Simulation summary

| Compound | Symmetry | System | experimental value | Theory | Result |
|---|---|---|---|---|---|
| Be2SnF6 | C2 | - | - | r2SCAN+rVV10 | formation energy -3.14 eV/atom |
| LiCuHBr | R3m | - | - | DFT (PBE) | static dielectric constant 9.7 |
| Sb2S3 | #166 | ultrathin sheet, 2-layer | - | PBE+D3(BJ) | cleavage energy 0.35 J/m2 |
| Rb2PdCl6 | #225 | using the Cs2PdCl6 cell parameters | - | HSE06@PBE | calculated smallest direct gap 2.691 eV |
| LaSbTe | P4/nmm | - | - | r2SCAN meta-GGA | density 6.80 g/cm³; energy above competing phases 8 meV/atom; cohesive energy 4.39 eV/atom; states at Fermi level 0.22 per eV per atom |
| TaMoC2 | #164 | - | - | DFT (PBEsol) | density of states within about 0.2 eV of the Fermi level 0.563 states/eV per atom; mean Fermi velocity 3.936 10⁵ m/s; shear modulus (Hill average) 205.2 GPa; Young's modulus (Hill average) 511.4 GPa; elastic constant C11 542.9 GPa; elastic constant C12 149.6 GPa |
| SrBe2P2 | #139 | - | - | r2SCAN meta-GGA | density 3.31 g/cm³; cohesive energy 4.07 eV/atom |
| HgTi2Si2N5 | #164 | - | - | r2SCAN+rVV10 | density 6.10 g/cm³; cohesive energy 5.79 eV/atom; states at Fermi level 0.149 per eV per atom |
| CaBi2Te4 | R-3m | - | - | rev-vdW-DF2 | formation energy -0.62 eV/atom |
| NaPd2AlO6 | #12 | - | - | r2SCAN+rVV10 | energy above competing phases -7 meV/atom |
| ordered Sc0.5In0.5N | #115 | - | - | WC | mean electron effective mass 0.27 m_e |
| LiBeGe | F-43m | - | - | DFT (PBE) | volume 14.0 Å³/atom |
| KTlPb2S3 | #9 | - | - | r2SCAN+rVV10 | calculated band gap 1.50 eV |
| C15 ScNi2 | - | - | volume 13.84 Å³/atom (diffraction) | DFT-LDA | volume 12.7 Å³/atom |
| hexagonal La2O2S | #164 | - | - | LAK | mean electron effective mass 1.00 m_e |
| TlYSe2 | #194 | - | - | r2SCAN+rVV10 | density-of-states mass of the electrons 0.81 mₑ; electron mass in the lightest direction 0.49 mₑ; electron mass in the heaviest direction 0.55 mₑ; electrons' distance to the next band at their edge 0.71 eV; density-of-states mass of the holes 0.33 mₑ; hole mass in the lightest direction 0.18 mₑ |